ordered Ga$_{0.5}$Al$_{0.5}$Te$_2$ (Cm) / HSE06+D3 / theoretical energy gap: 0.1 eV
Rh (Fm-3m) / GGA-PBEsol / single-crystal elastic constant C44: 211.7 GPa / Poisson's ratio (Voigt–Reuss–Hill average): 0.253 / isotropic aggregate V$_P$: 6.468 km/s / aggregate shear-wave velocity V$_S$: 3.718 km/s / Debye temperature (elastic): 516.3 K; vs experiment: C44 184 GPa (single crystal), Poisson's ratio 0.26 (fcc, 298 K, annealed), longitudinal speed of sound 6190 m/s (fcc, 293 K), transverse speed of sound 3.64 km/s (polycrystal), Debye temperature 480 K (compiled low-temperature limit)
KAu$_2$Bi (P4/nmm) / HSE06 hybrid DFT / theoretical energy gap: 0.7 eV
Ga2BP3 (P3m1) / PET-MAD-S 1.6 (machine-learned potential) / shear modulus (VRH average): 67.65 GPa / E$_{VRH}$: 165.7 GPa / single-crystal elastic constant C11: 188.5 GPa / single-crystal elastic constant C12: 54.69 GPa / single-crystal elastic constant C13: 44.82 GPa / single-crystal elastic constant C33: 238.8 GPa
KNaMg2F6 (Amm2) / r2SCAN meta-GGA / total (electronic + ionic) dielectric constant: 18
Rb$_2$PdS$_3$ (C2/c) / optB86b-vdW / density ρ: 3.74 g/cm3
InTe (Fm-3m) / r2SCAN meta-GGA / D(E) averaged from about 0.2 eV below to about 0.2 eV above E$_F$: 0.469 states/eV per atom / ⟨v$_F$⟩: 9.650 10⁵ m/s
Y$_3$Pd$_2$ (R-3) / r2SCAN meta-GGA / density ρ: 6.49 g/cm3 / energy above the lowest-energy combination of other phases: 13 meV atom⁻¹ / cohesive energy E$_c$: 4.84 eV atom⁻¹ / electronic DOS g(E$_F$): 1.03 per eV per atom
CoNi3Al4 (Im-3m) / revTPSS (remark: doubtful: it includes the strain energy of another functional's geometry) / mixing energy relative to NiAl and CoAl in the Pm-3m structure: 12.26 meV atom⁻¹
Ag$_3$TeI (Pc) / r2SCAN with spin-orbit coupling / proportion of conduction band edge spin polarization along one axis, r2SCAN meta-GGA: 69 % / CB-edge spin splitting Δ$_c$ from r2SCAN: 32 meV / r²SCAN VB-edge uniaxial spin fraction: 95 % / spin splitting at the top of the valence band with the r2SCAN meta-GGA: 124 meV / CBM Rashba splitting parameter calculated with r²SCAN: 0.72 eV Å
TiW$_2$Al (P4/mmm) / GGA-PBE / D(E) averaged from about 0.2 eV below to about 0.2 eV above E$_F$: 0.685 states/eV per atom / ⟨v$_F$⟩: 4.046 10⁵ m/s
Fe$_4$Co$_3$Ga (R-3m) / GGA-PBE / magnetic moment: 1.8 Bohr magnetons per atom
ThBeSi (P6$_3$/mmc) / r2SCAN meta-GGA / electron-phonon resistivity at 300 K: 12 μΩ-cm
ScNiGa2 (Cmcm) / GGA-PBE / density ρ: 6.42 g/cm3 / energy above the lowest-energy combination of other phases: -46 meV atom⁻¹ / cohesive energy E$_c$: 4.18 eV atom⁻¹ / electronic DOS g(E$_F$): 0.41 per eV per atom
La$_3$ScN (Pm-3m) / GGA-PBEsol / minimum optical phonon frequency ω$_{min}$ at the Γ point (imaginary modes negative): 73.52 cm⁻¹ / e-ph coupling constant: 0.689 / electronic mean free path at T = 300 K: 3.005 nm
rorisite (CaFCl) (P4/nmm) / AM05 (remark: doubtful) / harmonic mean of the directional hole effective masses: 1.450 m_0